Simulation summary

SnAlCuSe4 in I-4, tetragonal, -1% (001) biaxial strain by DD-RSH-CAM -> calculated band gap 2.09 eV [expt.: unstrained SnAlCuSe4 (tetragonal): band gap 1.9 eV]
Ba4Zn4Ge19 in I-42m by DFT-HSE06 -> calculated band gap 0.00 eV
Mo6BaSe6 in P-6, hexagonal by DFT-HSE06 -> calculated band gap 0.00 eV
Al5Mn6Ti in Immm, orthorhombic by DFT-r2SCAN -> calculated band gap 0.00 eV
In2Na2GeS6 in Cc, monoclinic by DFT-HSE06 -> calculated band gap 3.39 eV [expt.: band gap 3.17 eV (powder, 298 K, UV-vis diffuse reflectance)]
SrBrCl in P21/m by DFT-HSE06 -> calculated band gap 6.27 eV
InSbTe2 in C2/m, at 4 GPa by MS2 -> calculated band gap 0.00 eV
Pu2Tl3LiS6 in C2/m, monoclinic by r2SCAN+rVV10 -> calculated band gap 0.47 eV